DFT results

rhombohedral ZrSiC2 (space group R3m, rhombohedral); PBEsol; average volume per atom: 13 Å3/atom
tetragonal LiTlO2 (space group I41/amd, tetragonal); r²SCAN; average volume per atom: 12 Å3/atom
cubic YbYIr4 (space group F-43m, cubic); r²SCAN; average volume per atom: 18 Å3/atom
hexagonal zinc acetylide (ZnC2) (space group P-6m2, hexagonal); LDA; average volume per atom: 11 Å3/atom
cubic HfNiGe (space group F-43m, cubic); vdW-DF-cx; average volume per atom: 16 Å3/atom
orthorhombic AgHgSbSeS2 (space group Cmc21, orthorhombic); r²SCAN+rVV10; average volume per atom: 25 Å3/atom
cubic Ti14OsSb (space group Pm-3m, cubic); r²SCAN; average volume per atom: 17 Å3/atom
As2O3 (space group P21/c); PBE; average volume per atom: 19 Å3/atom; vs observed: volume 16.56 Å³/atom (diffraction)
cubic BaCaOsH6 (space group F-43m, cubic); PBE; average volume per atom: 13 Å3/atom
LiBO2 (space group I-42d), +0.75% biaxial strain in the (001) plane; PW91; average volume per atom: 7 Å3/atom; vs observed: unstrained LiBO2 (P21/c): volume 9.26 Å³/atom (diffraction)
ScSbO4 (space group P2/c); r²SCAN; average volume per atom: 12 Å3/atom
rhombohedral ZrNb3O6 (space group R-3, rhombohedral); PBE; average volume per atom: 14 Å3/atom
rhombohedral tin(II) selenide (SnSe) (space group R-3m, rhombohedral); vdW-DF-cx; average volume per atom: 28 Å3/atom; vs observed: SnSe (Fm-3m): volume 27.27 Å³/atom (diffraction)
tetragonal KScTe2 (space group I4/mcm, tetragonal); r²SCAN+rVV10; average volume per atom: 35 Å3/atom
B2 rhodium aluminide (space group Pm-3m, cubic); PBEsol; average volume per atom: 13 Å3/atom
TmMg2 (space group P4/nmm); r²SCAN; average volume per atom: 25 Å3/atom
tetragonal CsInPo2 (space group I4/mcm, tetragonal); r²SCAN+rVV10; average volume per atom: 41 Å3/atom
CsAuSe3 (space group C2/c); r²SCAN+rVV10; average volume per atom: 31 Å3/atom; vs observed: volume 31.67 Å³/atom (diffraction)
rock salt potassium hydride; PBE+D3(BJ); average volume per atom: 22 Å3/atom; vs observed: volume 23.15 Å³/atom (diffraction)
hexagonal ordered MnAs0.5P0.5 (space group P-6m2, hexagonal); r²SCAN; average volume per atom: 16 Å3/atom
trigonal CoAgCu (space group P3m1, trigonal), -1.5% equibiaxial strain in (0001); PBEsol; average volume per atom: 13 Å3/atom
tetragonal BaZnAl2Si (space group I4mm, tetragonal); r²SCAN; average volume per atom: 22 Å3/atom
WC-type NbN (space group P-6m2), +2% uniaxial strain along [11-20]; CHGNet 0.3.0 (machine-learned potential); average volume per atom: 11 Å3/atom; vs observed: unstrained NbN (P-6m2): volume 10.44 Å³/atom (diffraction)
tetragonal rubidium hexabromotellurate; r²SCAN+rVV10; average volume per atom: 34 Å3/atom